At the r2SCAN+rVV10 level, YInCl₆ [#5] shows a volume of 28 Å³/atom. According to r²SCAN, YPuO₄ [#123] has a volume of 12 Å³/atom. According to r²SCAN, KAuF₆ [#166] has a volume of 15 Å³/atom. Experiment gives KAuF6 (R-3m) a volume of 14.83 Å³/atom (diffraction). At the r²SCAN level, FeBe₄Si [#216] shows a volume of 8 Å³/atom.